With HSE06, we obtain for the (10-10) surface of LiRhSe2 [P-3m1] (6.5 Å film) a calculated minimum direct band gap of 1.017 eV. Calculations on Cs3RhF6 [C2/m, No. 12] (+1% uniaxial deformation along [010]) with B3PW91 yield a calculated minimum direct band gap of 4.813 eV. Calculations on Li5HCl4 [I4/mmm, No. 139] (-1% uniaxial deformation along [110]) with HSE03 yield a calculated minimum direct band gap of 5.598 eV. With DD-PBE0, we obtain for Ag2TlBiI4Br2 [P1, No. 1] a calculated minimum direct band gap of 3.300 eV. Calculations on Cd3ZnS2Te2 [P3m1] (at 4.5 GPa) with optB88-vdW+U (remark: doubtful: the gap is so narrow that the bands may be crossed or inverted) yield a calculated minimum direct band gap of 0.067 eV. Calculations on HfSn4Se10 [P-3m1, No. 164] ((0001) plane strained biaxially by -0.75%) with HSE06@PBE yield a calculated minimum direct band gap of 1.598 eV. With HSE06, we obtain for BaZrS3 [C2/m] a calculated minimum direct band gap of 1.058 eV and a hole effective mass (harmonic mean over directions) of 0.536 m0. Experiment gives BaZrS3 (distorted perovskite, Pnma) a band gap of 1.81 eV (ceramic, 300 K, photoluminescence). Calculations on CdMgS2 [I-42d] (on the lattice of PbMgS2) with MN15 yield a calculated minimum direct band gap of 3.675 eV. With DD-RSH-CAM, we obtain for rocksaline MgMoN2 ([11-20]–[0001] shear strain: +1.5%) a calculated minimum direct band gap of 2.496 eV and a median photon energy of the optical transitions of 6.002 eV. With vdW-DF3-opt2, we obtain for CsHBr2 [I4/mcm, No. 140] ([110]–[001] shear strain: +2.25%) a calculated minimum direct band gap of 4.304 eV. Calculations on AgCdInSe3 [Cm, No. 8] with HSE06 yield a calculated minimum direct band gap of 0.737 eV. With HSE06, we obtain for Al2SbAsS6Se2 [P1, No. 1] a calculated minimum direct band gap of 2.705 eV. With PBEsol, we obtain for the (100) surface of BeCu2Br4 [I-42m] (14.0 Å film) a calculated minimum direct band gap of 2.179 eV. Calculations on CdSbI [P21/m] with HISS yield a calculated minimum direct band gap of 0.858 eV. With rev-vdW-DF2, we obtain for InAl4As2Sb3 [Cm, No. 8] ([010] axis strained by +2%, remaining dimensions unchanged) a calculated minimum direct band gap of 0.762 eV. With r2SCAN, we obtain for cubic hafnium(IV) nitride [I-43d, No. 220] (+3% uniaxial deformation along [110]) a calculated minimum direct band gap of 1.357 eV. In experiments on unstrained Hf3N4 (I-43d), the band gap is 2.05 eV (soft X-ray absorption and emission spectroscopy).